hybrid DFT (HSE06) run on HfSnS2Se2 (space group C2/m) finished: calculated minimum direct energy gap = 1.261 eV
DFT (r2SCAN) run on monoclinic Au6Zn2Al (space group No. 12) finished: ρλ figure of merit along the worst transport axis = 15.7 ×10⁻¹⁶ Ω m²
DFT (r2SCAN) run on orthorhombic TaMnCoIr (space group No. 47) finished: m(Ta) = -0.05 μ_B, m(Mn) = 3.79 μ_B, m(Co) = 1.69 μ_B, m(Ir) = 0.43 μ_B
DFT (r2SCAN) run on monoclinic Ca8Mg2Au (space group No. 12) finished: lightness (L*) = 85, a* value = -1, b* value = 10, C* (CIELAB color) = 10
r2SCAN+rVV10 run on Mn2B (space group I4/mcm) finished: average volume per atom = 8.5 Å³/atom; vs lab value: volume 9.29 Å³/atom (diffraction)
r2SCAN+rVV10 run on hexagonal CaPdO3 (space group No. 186) (remark: doubtful) finished: electron effective mass = 2.47 m0
r2SCAN+rVV10 run on monoclinic Rb6Au3ICl2 (space group No. 12) finished: calculated electronic band gap = 3.11 eV
hybrid DFT (HSE06) run on hafnon (hafnium silicate), (H_i + V_Hf) complex (remark: v_Hf–H_i(-5) may not be converged; v_Hf(-4) may not be converged) finished: binding energy Eb for V_Hf (q = -4) + H_i (q = -1) → (V_Hf–H_i) (q = -5) (isolated defects minus complex) = -0.92 eV
DFT (r2SCAN) run on tetragonal Ti8CN4 (space group No. 115) finished: incompressibility = 215 GPa
DFT (PBEsol) run on cubic ScZr3N4 (space group No. 221) finished: total magnetic moment per atom = 0.00 μB per atom
DFT (r2SCAN) run on orthorhombic BaMg5Sn2 (space group No. 71) finished: average volume per atom = 27.4 Å³/atom
DFT (r2SCAN) run on rhombohedral Mg7Pd (space group No. 166) finished: elastic constant C11 = 99.4 GPa, elastic constant C12 = 34.2 GPa, elastic constant C13 = 15.0 GPa, elastic constant C33 = 125 GPa, elastic constant C44 = 21.3 GPa, elastic constant C14 = -18.8 GPa
DFT (r2SCAN) run on orthorhombic Ti3TaRh4 (space group No. 51) finished: wavelength at the reflectance minimum = 480 nm, reflectance R(λ_dip) = 48 %
DFT (r2SCAN) run on tetragonal Ba2IrO4 (space group No. 142), at 300 K finished: median MFP of heat-carrying phonons = 19 nm, median group velocity vg of the heat carriers = 2.2 km/s, median lifetime of heat-carrying phonons = 7.5 ps
DFT (r2SCAN) run on monoclinic NiIr2Ge4 (space group No. 12) finished: optical dielectric constant (real part, 633 nm) = 5.2, imaginary part of the dielectric constant at a wavelength of 633 nm = 21
r2SCAN+rVV10 run on Y5Fe2Te2 (space group Cmcm), (001) surface, ending in Te over Y finished: magnetic moment within the atomic spheres of the uppermost Fe atoms = 2.39 μ_B
hybrid DFT (HSE06) run on orthorhombic TiMoGe4(110) (space group No. 22), 8.5 Å film (remark: doubtful) finished: calculated electronic band gap = 0.22 eV
r2SCAN+rVV10 run on triclinic Rb2AgPS4 (space group No. 2) finished: incompressibility = 22 GPa
MS-B86bl run on trigonal Zr6PdBi2 (space group No. 157), point defect Cd_Bi, 1 in 6 finished: electronic density of states near the Fermi level (within about 0.4 eV) = 0.865 states/eV per atom
DFT (r2SCAN) run on tetragonal ordered Cu2Cd0.5Zn0.5SnS4 (space group No. 111) finished: lattice thermal conductivity along the most conductive direction at 300 K (BTE, r2SCAN) = 7.41 W/(m K)
hybrid DFT (HSE06) run on melt-quenched amorphous O0.6Sc0.4, point defect Cu_i, mean over sites (remark: this method missed its lab check; a learned potential made the glass; often inside a band) finished: +2 → +3 charge transition level above the valence band top, atoms fixed in the relaxed structure of charge state +2 = -0.36 eV, E_CBM − ε_vert(+2→+3) = 5.88 eV
DD-RSH-CAM run on monoclinic KSb (space group No. 14), point defect Sn_Sb, site 4e at 0.32 0.17 0.62 finished: (0/1+) thermodynamic transition level above the valence band edge = 0.15 eV, (0/1+) thermodynamic transition level below the conduction band edge = 1.33 eV, (1−/0) thermodynamic transition level above the valence band edge = 1.03 eV, (1−/0) thermodynamic transition level below the conduction band edge = 0.45 eV
r2SCAN+rVV10 run on monolayer Bi2Te3 contacted by Pb(111) finished: ideal work of separation (unrelaxed) = 0.421 J/m^2, interlayer distance = 3.27 Å, WF of the contact = 3.83 eV, vacuum level change (sheet-covered minus bare surface) = 0.419 eV
DFT (r2SCAN) run on monoclinic Hf2Ta4C3P3 (space group No. 15) finished: elastic constant C44 = 205 GPa, elastic constant C55 = 205 GPa, elastic constant C66 = 134 GPa, elastic constant C15 = -0.8 GPa, elastic constant C25 = -0.6 GPa, elastic constant C35 = 0.0 GPa